DFT results

Q: What does r2SCAN give for CaCrO4 (space group Cmcm)?
A: The m_h* (∥ a) is 1.1 m_e, the m_h* (∥ b) is 4.4 m_e and the m_h* (∥ c) is 23 m_e.

Q: What does r2SCAN+rVV10 shifted to the HSE06 gap give for GeNF (space group Cmc21)?
A: The n_∞ is 1.80, the high-frequency dielectric constant ε_∞ is 3.23, the n at 589 nm is 1.82, the zero-frequency electronic birefringence Δn(0) is 0.182, the refractive-index anisotropy at 589 nm is 0.193 and the V-number is 44.

Q: What does HSE06 give for AgScO2 (space group P63/mmc)?
A: The theoretical smallest direct gap is 4.24 eV, the D_calc is 5.54 g/cc and the formation energy ΔE_cp relative to the most competing phases is -28 meV/atom.

Task: estimate the MS-PBEl result for Ti3InN (space group Pm-3m) (-0.8% axial strain in the [001] direction).
Answer: strain energy -0.701 meV/atom and applied uniaxial stress (σ > 0 for tension) 1.317 GPa

Q: What does LDA give for NbMo3 (space group P42/mmc)?
A: The density of states N(E) averaged over approximately E_F ± 0.2 eV is 0.754 states/eV per atom.

Q: What does HSE06 give for CsRbPtTe2 (space group Imm2)?
A: The theoretical E_gap is 1.71 eV.

Q: What does r2SCAN give for Sr5O4 (space group I4/m)?
A: The elastic stiffness C16 is -4.6 GPa.

Task: estimate the r2SCAN result for Ca2(BO3)Cl (space group P21/c).
Answer: averaged Ca self-IFC 132 N/m, averaged B self-IFC 616 N/m, averaged O self-IFC 304 N/m and averaged Cl self-IFC 55 N/m

Task: estimate the HISS result for Lu substituting for In in φ-AgIn2 (space group I4/mcm) (1 in 16).
Answer: density of states N(E) averaged over approximately E_F ± 0.4 eV 0.325 states/eV per atom

Task: estimate the r2SCAN result for Ca3Pd8Ag (space group R3m).
Answer: real relative permittivity (n² − k²) at 633 nm -7.9 and imaginary permittivity ε″ at 633 nm 16

Q: What does r2SCAN give for EuDy2S4 (space group Pnma)?
A: The formation enthalpy is -2.45 eV per atom.

Task: estimate the r2SCAN+SOC result for VPd14Sn (space group P4/mmm).
Answer: orbital magnetic moment of vanadium with spins along c 0.005 Bohr magnetons

Q: What does r2SCAN give for Pt2CoGa (space group I4/mmm)?
A: The real relative permittivity (n² − k²) at 633 nm is 2.8 and the imaginary permittivity ε″ at 633 nm is 23.

Task: estimate the r2SCAN result for GaAl4Sb5 (space group I-4).
Answer: D_calc 4.45 g/cc, formation energy ΔE_cp relative to the most competing phases 2 meV/atom and cohesive energy 3.25 eV per atom

Task: estimate the HSE06 result for HgCd3Se4 (space group P-43m).
Answer: theoretical smallest direct gap 1.06 eV

Q: What does HSE06 give for Sr4Ta2O9 (space group P-3c1)?
A: The theoretical smallest direct gap is 5.78 eV.

Task: estimate the r2SCAN result for Sr2Pd6CuGe (space group C2/m).
Answer: real relative permittivity (n² − k²) at 633 nm -0.61 and imaginary permittivity ε″ at 633 nm 21

Q: What does HSE06 give for a Mn_Ga-Zn_Ga pair in wurtzite GaN (space group P63mc)?
A: The pairing energy (Mn_Ga (q = +2) + Zn_Ga (q = -1) ⇌ (Mn_Ga-Zn_Ga) (q = +1), positive = bound) is 1.08 eV, the pairing energy (Mn_Ga (q = +1) + Zn_Ga (q = -1) ⇌ (Mn_Ga-Zn_Ga) (q = 0), positive = bound) is 0.65 eV, the pairing energy (Mn_Ga (q = 0) + Zn_Ga (q = -1) ⇌ (Mn_Ga-Zn_Ga) (q = -1), positive = bound) is 0.19 eV and the pairing energy (Mn_Ga (q = -1) + Zn_Ga (q = -1) ⇌ (Mn_Ga-Zn_Ga) (q = -2), positive = bound) is -0.49 eV.

Task: estimate the PBE0 result for B on Mg's site next to N on O's site in MgO (space group Fm-3m).
Answer: (0/-2) charge transition level above the VBM 6.62 eV

Q: What does r2SCAN+rVV10 give for Y6Sb5S (space group C2/m)?
A: The formation enthalpy is -1.54 eV per atom.

Task: estimate the r2SCAN+rVV10 result for MnPS3 (space group P-31m) (calculated at 300 K).
Answer: phononic part of the thermal conductivity 4.9 W/m·K, k_L (no isotope scattering) 4.9 W/m·K, lattice thermal conductivity at a grain size of 100 nm 3.1 W/m·K, phonon thermal diffusivity D_ph 2.8 mm²/s, volumetric heat capacity at constant volume 1.74 MJ/(m³ K) and heat-capacity-weighted anharmonic linewidth (% of frequency) 1.9
When MnPS3 (C2/m) is measured, the thermal conductivity is 6.3 W/(m K) (single crystal, in the basal plane, 300 K, time-resolved magneto-optical Kerr effect).

Task: estimate the r2SCAN result for BaTiPoO6 (space group P-31c).
Answer: average volume per atom 16.0 Å^3/atom

Task: estimate the r2SCAN+rVV10 result for TiN(001)/ZrN(001).
Answer: W_sep 1.40 J m-2, effective work of adhesion min(W_sep, 2γ_metal) 1.40 J m-2, wetting angle θ 102 deg and interfacial distance 2.52 Å

Task: estimate the r2SCAN result for Sc12HfIn3 (space group P4/mmm).
Answer: μ_0M 0.17 T and spin polarisation at the Fermi level 34 %